Laboratory data

composition, source, unit cell volume
"YB6 (Pm-3m, 7 atoms per cell)", measured, "69.1 Å³, or 9.87 Å³ per atom"
"TiFe2 (C14, P63/mmc, Z = 4)", measured, "155.2 Å³, or 12.93 Å³ per atom"
"ScS (Fm-3m, 8 atoms per cell, 300 K, powder X-ray diffraction)", measured, "138.3 Å³, or 17.29 Å³ per atom"
"Gd (α, hcp, P63/mmc, 2 atoms per cell, 298 K)", measured, "66.2 Å³, or 33.10 Å³ per atom"
"C6H5DyO8 (P-1, Z = 2, 293 K, diffraction)", measured, "409.3 Å³, or 10.23 Å³ per atom"
"GdNi3 (R-3m, hexagonal axes, Z = 9, polycrystal, powder XRD)", measured, "534.1 Å³, or 14.84 Å³ per atom"
"ThOS (PbFCl type, P4/nmm, Z = 2)", measured, "105.5 Å³, or 17.59 Å³ per atom"
"Sr2MoO4 (I4/mmm, 14 atoms per cell, powder X-ray diffraction)", measured, "197.3 Å³, or 14.09 Å³ per atom"
"Nb5Si3 (I4/mcm, Z = 4, diffraction)", measured, "513 Å³, or 16.03 Å³ per atom"
"PbTe (Fm-3m, Z = 4, 298 K)", measured, "269.8 Å³, or 33.73 Å³ per atom"
"Fe23Lu6 (Th6Mn23 type, Fm-3m, Z = 4)", measured, "1728 Å³, or 14.90 Å³ per atom"
"CaCO3 (calcite, R-3c, hexagonal axes, Z = 6, 298 K, powder XRD)", measured, "367.4 Å³, or 12.25 Å³ per atom"
"CeSi2Ir3 (Imma, 24 atoms per cell, diffraction)", measured, "391.9 Å³, or 16.33 Å³ per atom"
"SrVO3 (Pm-3m, Z = 1, diffraction)", measured, "56.73 Å³, or 11.35 Å³ per atom"
"GdGa (Cmcm, 8 atoms per cell, polycrystal, 295 K, powder X-ray diffraction)", measured, "196.7 Å³, or 24.59 Å³ per atom"
"BaZnSiO4 (P63, Z = 6, Guinier powder X-ray diffraction)", measured, "625.1 Å³, or 14.88 Å³ per atom"
"Ca3Al2Si3O12 (Ia-3d, Z = 8, 273 K, diffraction)", measured, "1664 Å³, or 10.40 Å³ per atom"
"ThSe (rock-salt, Fm-3m, Z = 4)", measured, "201.5 Å³, or 25.19 Å³ per atom"
"Cs2NaYCl6 (Fm-3m, 40 atoms per cell, diffraction)", measured, "1239 Å³, or 30.97 Å³ per atom"
"Cs2TlFeF6 (cubic elpasolite, Fm-3m, Z = 4)", measured, "784.3 Å³, or 19.61 Å³ per atom"
"ZnTe (F-43m, Z = 4, powder, X-ray diffraction)", measured, "227.1 Å³, or 28.39 Å³ per atom"
"CoTa2O6 (P42/mnm, 18 atoms per cell, 295 K, neutron powder diffraction)", measured, "206 Å³, or 11.44 Å³ per atom"
"K2NaH5C6O7 (P-1, 42 atoms per cell, 300 K, diffraction)", measured, "472.6 Å³, or 11.25 Å³ per atom"
"Tc4Si7 (P-4c2, Z = 4, 298 K)", measured, "595.7 Å³, or 13.54 Å³ per atom"